Ti3In, (001)-oriented film, film thickness ca. 10 Å, Miller–Bravais indices {10-10} in the hexagonal parent, Ga substitution at the outermost In positions / r2SCAN meta-GGA / electron work function 4.04 eV
Mg2HgZnTe4 in P3m1, no. 156 / HSE06 hybrid DFT / computed lowest direct band-gap energy E_dir 1.382 eV / median of the optical transition energies 5.382 eV
Ni2O(SO4) in I41/amd / r2SCAN+U / energy separation to the next valence band of the same spin 0.29 eV
Na4(O2)F5 in C2/m, no. 12 / r2SCAN meta-GGA / principal EFG component Vzz at the O site -15.9 ×10²¹ V/m² / O-site field-gradient asymmetry parameter 0.14 / O quadrupolar coupling magnitude 9.83 MHz / frequency of the uppermost O NQR line 2.94 MHz
CsKTcF6 in P-31c / r2SCAN meta-GGA / magnetic moment per atom 0.33 μ_B/atom
CrB-type manganese monoboride, (001) biaxial strain, ε = +3% / DFT-LDA / magnetic moment per atom 0.78 μ_B/atom [experimental value: unstrained MnB (Cmcm): saturation moment per atom = 0.77 μB (10 K, vibrating-sample magnetometry)]
SrMgCu2 in R-3m / DFT (PBEsol) / volume 22.2 A^3/atom
TaO in R-3m, at 8 GPa / MACE-MPA-0 (machine-learned potential) / lowest zone-center optical phonon frequency (negative if imaginary) 246.1 cm⁻¹